Simulation summary

Formula  Space group  Case  measured  Method  Remark  Result
intermetallic Ca5In4Ga  P4/mmm  -  -  DFT (r2SCAN)  -  mean Bader charge on calcium atoms 1.31 e; mean Bader charge on indium atoms -1.29 e; mean Bader charge on gallium atoms -1.38 e
WP2O7  Pa-3  -  -  r2SCAN+U  -  magnetization M 0.00 Bohr magnetons per atom
Cs2ZnOs(CN)6  Fm-3m  -  -  DFT (r2SCAN)  -  N-site field-gradient asymmetry parameter 0.00; abs(CQ) for N 2.80 MHz; highest N NQR frequency 2.10 MHz
ScZrIn  P63/mmc  -  -  PET-OMat-S (machine-learned potential)  -  V/N 22.7 Å3/atom
intermetallic Y2PdSn4  Amm2  -  -  DFT (r2SCAN)  -  L* (CIELAB colour) 79; CIE a* -1; CIELAB yellow-blue coordinate b* 4; C* value in CIELAB color space 4
Mn2Co6C (manganese cobalt carbide)  Fm-3m  -  -  r2SCAN + SOC  -  total spin magnetisation (μ₀M_spin) 1.72 T
magnesite (magnesium carbonate)  R-3c  -  -  DFT (PBEsol)  -  reciprocal of the direction-averaged inverse hole effective mass 2.936 mₑ
Ba2La2O5 (barium lanthanum oxide)  Cmce  -  -  r2SCAN with the gap of HSE06, with independent particles  -  largest principal refractive index in the long-wavelength limit 2.06; effective single-oscillator energy 9.1 eV
Sc3SiN  P4/mbm  -  -  DFT (PBEsol)  -  V/N 15.9 Å3/atom
MgZnSi2P4  I-4  Zn 2p3/2 XPS peak  -  hybrid DFT (HSE06)  -  electron binding energy with the valence band edge Ev taken as zero 1018.11 eV
Au3In2Sn  P21/m  -  -  hybrid DFT (HSE06)  -  calculated energy gap 0.00 eV
intermetallic VZnAlGa  I-4m2  (1,1) superlattice  -  PET-OMAD-S (machine-learned potential)  -  C44 84.29 GPa; highest Gamma-point phonon wavenumber of the calculated cell 358.8 cm⁻¹; Poisson's ratio νH in the Hill approximation 0.241; polycrystalline longitudinal sound velocity 6.050 km/s; transverse acoustic velocity vT in polycrystalline form 3.535 km/s; Debye temperature from elastic constants 485.0 K
BiUSe4 (bismuth uranium selenide)  C2/m  -  -  r2SCAN+rVV10  -  energy above hull (E_hull) 45 meV atom⁻¹; cohesion energy 4.15 eV atom⁻¹; ρ 6.97 g/cm^3; E_form (SOC) -0.888 eV atom⁻¹
Sc4SbPSe2  P2/m  -  -  DFT (r2SCAN)  -  V/N 21.3 Å3/atom
CsH2SI  Pmma  -  -  r2SCAN+rVV10  -  electric field gradient (EFG) Vzz at iodine nuclei -3.25 ×10²¹ V/m²; I-site field-gradient asymmetry parameter 0.73; abs(CQ) for I 54.1 MHz; highest I NQR frequency 15.0 MHz
film of LaMg2(111) (Fd-3m) on MoTe2(0001) (P63/mmc)  -  -  -  r2SCAN+rVV10  this method failed a lab check: work of separation  work of separation per unit area 1.10 J m⁻²
AgCu2VSe4 (silver copper vanadium selenide)  P-42m  600 K  -  DFT (r2SCAN)  -  phononic part of the thermal conductivity for heat flow along the crystallographic a axis 1.7 W/mK; κL along b 1.7 W/mK; phonon thermal conductivity parallel to c 1.1 W/mK
BaAg2MgF6  P21/c  -  -  DFT (r2SCAN)  -  me* along b 0.52 mₑ; electron mass 20° off the a-axis 0.53 mₑ; electron effective mass at 20° from c* 0.54 mₑ
intermetallic Hf2TaGa2  P4/mbm  -  -  DFT (r2SCAN)  -  modulus of rigidity (G) 97.1 GPa; elastic modulus (E) 239 GPa; negative ratio of transverse to axial strain 0.23; ρ 12.4 g/cm^3; bulk modulus 147 GPa; elastic anisotropy (universal index) 0.38
Ba7In2SbN2  Cmmm  -  -  r2SCAN+rVV10  -  minimum barium–nitrogen bond distance d_min 2.56 Å; dNN(In–In) 3.40 Å; minimum barium–antimony bond distance d_min 3.78 Å
KBe2F5 (potassium beryllium fluoride)  C2  uniaxial [001] strain of +1%, laterally clamped  -  HSE06+BSE  -  binding energy of the lowest Q = 0 exciton 2.114 eV; energy of the first bright exciton 7.342 eV; index of refraction at 589 nm (excitons included) 1.375
intermetallic V3W3Al2  R32  -  -  DFT (r2SCAN)  -  real dielectric function ε1(633 nm) 3.0; imaginary dielectric function ε2(633 nm) 31
In2GaAl2As5  I-4m2  -  -  SevenNet-l3i5 (machine-learned potential)  -  softest optical mode frequency at q = 0 (negative if unstable) 47.55 cm⁻¹
PrCuGe2 (praseodymium copper germanide)  Cmcm  (001) slab, PrCuGe2 termination above PrCuGe2  -  DFT (r2SCAN)  -  half the trace of the surface stress tensor (tensile positive) 1.6 N/m
intermetallic La4Ni2Rh  Fdd2  -  -  DFT (r2SCAN)  -  ωp 2.2 eV; vF,rms 0.22 ×10⁶ m/s; logarithmic moment ωln of the Eliashberg function 6.8 meV; Allen–Dynes root-mean-square phonon frequency ω2 8.2 meV; λ⟨ω²⟩ 93 meV²; phonon energy ħω where cumulative λ(ω) reaches λ/2 6.8 meV
film of Cu3TaSe4(110) (P-43m) on ScPtSb(110) (F-43m)  -  -  -  r2SCAN+rVV10  -  work of separation per unit area 1.06 J m⁻²; minimum interfacial distance 2.46 Å
Ca2(O2)Cl3  C2/m  -  -  DFT (r2SCAN)  -  energy above hull (E_hull) 71 meV atom⁻¹; cohesion energy 4.14 eV atom⁻¹; ρ 2.35 g/cm^3
Ca2ScTaO6  P21/m  -  -  DFT (r2SCAN)  -  C44 104 GPa; C55 96.0 GPa; C66 91.5 GPa; C15 5.1 GPa; C25 -2.7 GPa; C35 1.2 GPa
AlGeTe3  P-31m  300 K  -  r2SCAN+rVV10  -  median vg of heat-carrying phonons along the κ_max direction 1.8 km/s; median relaxation time τ of the heat carriers in the direction of maximum thermal conductivity 18 ps
Sr2MgPd4In3  P-4m2  -  -  DFT (r2SCAN)  -  ωp 4.72 eV; RMS Fermi velocity 6.58 ×10⁵ m/s; resistivity–mean free path product (ρλ) 15.2 ×10⁻¹⁶ Ω m²; ωp,min 3.95 eV; plasma frequency along the direction where it is highest 5.07 eV; resistivity × MFP along the best axis 12.9 ×10⁻¹⁶ Ω m²
1T-molybdenum(IV) selenide  -  -  MoSe2 (P63/mmc): formation enthalpy = -234.2 kJ/mol (powder, 298.15 K, fluorine-combustion calorimetry)  HSE06+D3(BJ)  doubtful: it includes the strain energy of another functional's geometry  formation energy -0.44 eV atom⁻¹
BaIn2Se2Te2  Cccm  -  -  vdW-DF3-opt1  -  formation energy -0.87 eV atom⁻¹